DFT results

orthorhombic InS (indium monosulfide) (Pnnm), (010)-oriented surface, 21.4 Å slab
functional: PBE
work function: 4.44 eV

(010)-oriented orthorhombic ordered NiGe₀.₅Si₀.₅ surface (Pmc2₁), 5.7 Å slab
functional: PBEsol
work function: 4.45 eV

monoclinic Y₂C₂IBr (Cm), freestanding sheet, 1L
functional: LDA
remark: doubtful
work function: 4.61 eV

(001)-oriented cubic intermetallic Mg₃Ru₂ surface (P4₁32), 6.9 Å slab
functional: PBEsol
work function: 3.91 eV

orthorhombic palladium boride (Pd₃B) (Pnma), (001)-oriented surface, 4.8 Å slab
functional: r²SCAN+rVV10
work function: 4.93 eV

tetragonal strontium nickel germanide (SrNi₂Ge₂) (I4/mmm), (103)-oriented surface, spin-restricted
functional: r²SCAN+rVV10
work function: 3.59 eV

(303̄2)-oriented hexagonal intermetallic YAgCd surface (P6̄2m)
functional: PBEsol
work function: 3.58 eV

Ag (silver), (0001) surface slab, t ≈ 7 Å, outermost Ag atoms replaced with In
functional: RPBE
work function: 3.52 eV

GeGaSbTe4, sheet
functional: LDA
remark: doubtful
work function: 4.95 eV

(100)-oriented orthorhombic intermetallic ScVSn₂ surface (Pmn2₁), 4.2 Å slab
functional: r2SCAN
work function: 4.37 eV

cubic Fe (iron) (Fm3̄m), (111)-oriented surface, 7.9 Å slab
functional: WC
remark: doubtful
work function: 5.26 eV
experiment: Fe (Im-3m): work function = 4.81 eV ((111) face)

(112̄0)-oriented hexagonal ordered Ta₀.₅Nb₀.₅C surface (P6̄m2), 3.7 Å slab
functional: PBE
work function: 3.93 eV

(112̄0)-oriented trigonal Ga₂CO surface (P3m1), 5.0 Å slab
functional: PBE+D3
remark: doubtful
work function: 4.95 eV

(141)-oriented orthorhombic intermetallic K₃Au₅In surface (Imma)
functional: r²SCAN+rVV10
work function: 3.14 eV

ThIr2 (Fd-3m), (100) surface
functional: r2SCAN
work function: 3.34 eV

orthorhombic barium thorium ruthenium boride (BaThRu₄B₄) (F222), (101)-oriented surface
functional: r2SCAN
work function: 3.23 eV